{"formula": "HgMg3STe3", "sg": "R3m", "xc": "PBEsol", "volume [Å^3/atom]": 30.8}
{"formula": "Ni₈Te", "sg": "I4/mmm", "xc": "r2SCAN", "volume [Å^3/atom]": 11.5}
{"formula": "Mg₂Ag₃Ga₄", "sg": "C2/m", "xc": "r2SCAN", "volume [Å^3/atom]": 17.4}
{"formula": "TlCu₂F₈", "sg": "I422", "xc": "r2SCAN", "volume [Å^3/atom]": 12.8}
{"formula": "Pd₂Bi₃", "sg": "R3̄c", "xc": "r2SCAN+rVV10", "volume [Å^3/atom]": 25.1}
{"formula": "Mg3TiRh4", "sg": "P4/mmm", "case": "+2.4% uniaxial strain along [001]", "xc": "PET-OMAD-S (machine-learned potential)", "volume [Å^3/atom]": 14.6}
{"formula": "Sc4Mg3", "sg": "I4/mmm", "xc": "r2SCAN", "volume [Å^3/atom]": 23.9}
{"formula": "Sc₄Mg₃Fe", "sg": "P4/mmm", "xc": "r2SCAN", "volume [Å^3/atom]": 21.7}
{"formula": "Ba₂SrSnN", "sg": "P4/mmm", "xc": "r2SCAN+rVV10", "volume [Å^3/atom]": 31.6}
{"formula": "Pd₂Cu₃", "sg": "P4/m", "xc": "r2SCAN", "volume [Å^3/atom]": 12.9}
{"formula": "Ba₄Sr₁₂LaAsS₁₆", "sg": "I4/m", "xc": "r2SCAN+rVV10", "volume [Å^3/atom]": 28.7}
{"formula": "ScTi2Ga4", "sg": "I4/mmm", "xc": "r2SCAN", "volume [Å^3/atom]": 16.8}
{"formula": "VCr3B2", "sg": "Fmm2", "case": "+1.6% uniaxial strain along [001]", "xc": "r2SCAN", "volume [Å^3/atom]": 9.6}
{"formula": "Hf2InC MAX phase", "sg": "P63/mmc", "case": "at 8 GPa", "xc": "LDA", "volume [Å^3/atom]": 16.0}
{"formula": "KAlTe₂", "sg": "P4₂/m", "case": "+1.5% biaxial strain parallel to (001)", "xc": "SOGGA", "volume [Å^3/atom]": 47.0}
{"formula": "CoPd₂NiGe₈", "sg": "C2", "xc": "PBEsol", "volume [Å^3/atom]": 15.7}
{"formula": "Ti₃Fe₃Al₂", "sg": "R3̄m", "xc": "r2SCAN", "volume [Å^3/atom]": 14.4}
{"formula": "Bi5V2O12", "sg": "C2", "xc": "r2SCAN+U", "volume [Å^3/atom]": 14.2}
{"formula": "Sc₂S", "sg": "P4/nmm", "xc": "PBEsol", "volume [Å^3/atom]": 20.0}
{"formula": "CH₆Br₃HgP", "sg": "P1", "xc": "r2SCAN+rVV10", "volume [Å^3/atom]": 17.5}
{"formula": "Tl₃Er₂TmS₆", "sg": "C2/m", "xc": "r2SCAN+rVV10", "volume [Å^3/atom]": 25.1}
{"formula": "Au₈Al₂Ge", "sg": "C2/m", "xc": "r2SCAN", "volume [Å^3/atom]": 17.3}
{"formula": "Gd3SbO3", "sg": "C2/m", "case": "at 10 GPa", "experiment": "Gd3SbO3 (C2/m) at ambient pressure: volume = 19.30 Å³/atom (293 K, diffraction)", "xc": "r2SCAN", "remark": "not the ground state", "volume [Å^3/atom]": 17.7}
{"formula": "MgCd₂ZnO₄", "sg": "R3m", "xc": "LDA", "volume [Å^3/atom]": 13.6}
{"formula": "Li₃V(PO₄)₂", "sg": "P1̄", "xc": "r2SCAN+U", "volume [Å^3/atom]": 9.6}
{"formula": "MgZn₄Se₂Te₃", "sg": "I4̄m2", "case": "uniaxially strained by -1.2% along [001]", "xc": "PBEsol", "volume [Å^3/atom]": 26.4}
{"formula": "Ge₇Si₃", "sg": "R3m", "case": "+1.6% biaxial strain parallel to (112̄0)", "xc": "Tersoff (force field)", "volume [Å^3/atom]": 22.3}
{"formula": "NiRh₆Pt", "sg": "P4/mmm", "xc": "r2SCAN", "volume [Å^3/atom]": 13.7}
{"formula": "Ba₃CeTe₇", "sg": "Imm2", "xc": "r2SCAN+rVV10", "volume [Å^3/atom]": 37.8}
{"formula": "Ga2TeSe", "sg": "P3m1", "case": "P3m1 order with 33% unlike pairs", "xc": "rev-vdW-DF2", "volume [Å^3/atom]": 27.8}
{"formula": "Sn₂TaO₆", "sg": "Cmmm", "xc": "r2SCAN+rVV10", "volume [Å^3/atom]": 12.5}
{"formula": "Ba3SeO6", "sg": "C2/m", "xc": "r2SCAN", "volume [Å^3/atom]": 15.8}